compound & space group & case & observed & theory & remark & result \\
\hline
Fe$_{5}$Al$_{3}$B$_{2}$ & P4/mbm & - & - & r2SCAN+DMFT at 600 K with a fixed double counting & - & spectral weight on magnetic ions normalised to the total at the poorer edge of the DMFT energy gap, assigned 0 if there is no gap or a broad band sets it 0.00 % \\
NiRe$_{2}$O$_{8}$ & P$\bar{3}$m1 & sheet, 1 layer thick & - & rVV10 & - & energy of cleavage 0.5 J m⁻² \\
CaMg2Bi2 & P-3m1 & at 0.5 GPa & CaMg2Bi2 (P-3m1) at ambient pressure: thermal conductivity = 2.91 W/(m K) (polycrystal, 295 K, less the electrons' part, measured total less Wiedemann-Franz electronic part); CaMg2Bi2 (P-3m1) at ambient pressure: thermal conductivity = 2.9 W/(m K) (polycrystal, 302 K, less the electrons' part) & DFT-PBEsol & - & min. optical phonon freq. at Γ (imag. as negative) 56.71 cm^-1; κ$_{l}$,avg (300 K) 4.488 W/m-K; κ$_{L}$ perpendicular to c at room temperature 4.307 W/m-K; lattice thermal conductivity parallel to c (300 K) 4.849 W/m-K; mean κ$_{lat}$ of the monoisotopic crystal at room temperature 4.508 W/m-K \\
Ru$_{2}$PtNiAl$_{4}$ & P4mm & In$_{Ru}$ defect (14-fold site), 1 out of 8 & - & MACE-MPA-0 (machine-learned potential) & - & ΔE$_{sub}$ 2.0 eV \\
TaVNi6 & Cmmm & +3% uniaxial strain along [100], other dimensions held & - & DFT-r2SCAN & - & min. optical phonon freq. at Γ (imag. as negative) 107.1 cm^-1 \\
La$_{4}$P$_{3}$S & Cmmm & - & - & r2SCAN+rVV10 & - & volume 27 Å3/atom \\
CdGeAsP & Cc & Al$_{Ge}$ defect, Δμ at the growth limit of lowest defect ΔH$_{f}$ & - & r2SCAN with HSE06 band edges & - & energy of formation for net charge 0 with the electron chemical potential at the VBM 0.83 eV; energy of formation for net charge -1 with the electron chemical potential at the VBM 0.84 eV \\
Fe2Sc2OF10 & Fmmm & - & - & r2SCAN+U & - & theoretical band gap E$_{g}$ 3.8 eV \\
amorphous TiO$_{2}$-La$_{2}$O$_{3}$-Nb$_{2}$O$_{5}$ (21.6 mol% La$_{2}$O$_{3}$ and 13.5 mol% Nb$_{2}$O$_{5}$, balance TiO$_{2}$) & - & - & - & r2SCAN+rVV10 & a learned potential made the glass & electronic dielectric constant 4.79; ε$_{s}$ 25.0 \\
Na$_{2}$LiRhCl$_{6}$ & R3 & - & - & DFT-r2SCAN & - & E$_{form}$ -1.6 eV atom⁻¹ \\
In3GaBr6 & Cmc21 & - & - & r2SCAN+rVV10 & - & E$_{form}$ -0.8 eV atom⁻¹ \\
CrMnRu$_{2}$ & Amm2 & - & - & DFT-r2SCAN & - & ρλ along the worst axis 30.7 ×10⁻¹⁶ Ω m² \\